DFT results

formula	symmetry	system	method	remark	result	observed
GaO3Rh	#194	-	DD-r2SCANH with spin-orbit coupling	-	lowest direct band-to-band transition energy minus band gap in DD-r2SCANH 0.10 eV	-
CaGaSi	#187	-	r2SCAN+rVV10	-	volume per atom 21.2 A^3/atom	-
LuMo2NaO8	#82	-	r2SCAN	-	G 42 GPa; E 109 GPa	-
cubic boron nitride	-	at a pressure of 6 GPa	HSE06	-	theoretical electronic band gap 5.98 eV	BN (cubic, F-43m) at ambient pressure: band gap 6.4 eV
B2 MoW	-	-	r2SCAN	without LO-TO splitting	highest Γ-point phonon frequency 187 cm-1	-
CdRhTi4	#123	-	r2SCAN	-	net magnetic moment μ 0.00 μB per atom	-
rock-salt LiCl	Fm-3m	-	GW (G0W0 from PBE)	-	theoretical electronic band gap 8.97 eV	optical gap 8.6 eV (lowest absorption peak)
2H-tin disulfide	#164	at a pressure of 3 GPa	LDA	-	volume per atom 20.4 A^3/atom	-
GaInSSe	#8	two-dimensional (2D) nanosheet, 1-layer-thick film	PET-OMAD-S+D3(BJ) (machine-learned potential)	-	energy of cleavage 0.46 J m⁻²	-
B2 CuPd	-	-1% uniaxial strain parallel to [110]	MACE-MPA-0 (machine-learned potential)	-	wavenumber of the lowest-lying optical phonon at the Brillouin zone centre (negative if imaginary) 193.7 cm-1	-
MgGeN2 (magnesium germanium nitride)	#156	-	r2SCAN	-	formation enthalpy -0.50 eV per atom	-
Ni3Si3Ta4V2	#38	-	r2SCAN	-	formation enthalpy -0.54 eV per atom	-
C2SiW	#160	-	PBEsol	-	incompressibility 233 GPa	-
NiTaO4	P2	-	r2SCAN	-	density 8.16 g/cm^3; E_coh 6.17 eV per atom	-
FeILi2O6	#148	-	r2SCAN+U	-	net magnetic moment μ 0.00 μB per atom	-
NO2TiY	#19	-	HSE06+D3	-	formation enthalpy -2.96 eV per atom	-
AsNb2P3Ta2	#5	-	PET-OMAD-S (machine-learned potential)	-	formation enthalpy -0.96 eV per atom	-
EuF6H2Sr	#99	-	r2SCAN	-	density 4.30 g/cm^3; decomposition energy (negative if stable) 84 meV per atom; E_coh 4.57 eV per atom	-
B2 GaRu	-	under biaxial strain of +2% in the (110) plane	LDA	-	volume per atom 13.4 A^3/atom	unstrained GaRu (Pm-3m): volume 13.64 Å³/atom (diffraction)
Rb4PdSn4	C2/c	-	PBE	-	density 4.27 g/cm^3; E_coh 2.50 eV per atom	-
LiSi2N3	Cmc21	-	a calculation of effective masses (r2SCAN on HSE06's structure, without spin-orbit coupling)	-	averaged hole mass from the r2SCAN meta-GGA 1.97 m_0; m*_DOS,e 0.99 m_0; m*_e along the lightest axis 0.42 m_0; maximum directional electron effective mass 1.70 m_0; energy separation to the next conduction band at the CBM 0.13 eV; density of states effective mass of holes m_dh 5.81 m_0	-
Bi3IO4	#15	-	r2SCAN+D4	-	formation enthalpy -1.26 eV per atom	-
CaGe4Mg7	#215	-	PBEsol	-	volume per atom 22.5 A^3/atom	-
byströmite (magnesium antimonate)	-	-	NEVPT2	-	Ni²⁺ ³T_1(F) absorption band energy 1.79 eV; E(³T_1(P)) of Ni²⁺ 3.39 eV	-
Ba2LuUO6	Fm-3m	-	r2SCAN+U	-	density 7.98 g/cm^3	-
BInP2	#156	-	PBEsol	-	stiffness matrix element C33 260.0 GPa; stiffness matrix element C44 40.27 GPa; isotropic Poisson ratio (VRH) 0.290; estimated Vickers hardness (empirical correlation) 6.468 GPa; longitudinal wave velocity of the polycrystalline aggregate 5.743 km s⁻¹; shear sound speed (polycrystalline) 3.122 km s⁻¹	-
Br2Fr2I4Po	#139	-	r2SCAN+rVV10, harmonic	-	lowest zone-centre optical mode frequency calculated with r2SCAN (negative if imaginary) 7 cm-1; ω_max(Γ) (r2SCAN, no LO-TO splitting) 168 cm-1; min. cell-doubling phonon freq. (r2SCAN, imaginary as negative) 17 cm-1; frequency of the most unstable phonon mode from r2SCAN (negative, or 0 if all modes are stable) 0 cm-1; highest phonon frequency calculated with r2SCAN 189 cm-1; average phonon frequency ⟨ω⟩ calculated with r2SCAN 67 cm-1	-
PdNiGeSi	Pmm2	-	SevenNet-0 (machine-learned potential)	-	formation enthalpy -0.34 eV per atom	-
CoO2 (cobalt dioxide)	#122	-	r2SCAN+U+rVV10	-	maximum magnetic moment on an individual atom 2.79 μ_B; magnetisation μ_0M 0.00 T; magnetic energy difference ΔE = E_other − E_FM (lowest-energy other order) -596.8 meV per magnetic atom	-
K9Pb	#148	-	r2SCAN	-	density 1.35 g/cm^3; decomposition energy (negative if stable) 35 meV per atom; E_coh 1.09 eV per atom; total density of states (TDOS) at E_F 0.43 per eV per atom	-
Hg2Mg	#139	-	r2SCAN with the coupling to phonons	-	Sommerfeld constant γ from r2SCAN 3.04 mJ/(mol K²)	-
Cl6FeK3Na	#11	-	r2SCAN+U	-	density 1.46 g/cm^3; decomposition energy (negative if stable) 100 meV per atom	Cl6FeK3Na (rinneite, R-3c): density 2.3 g/cm³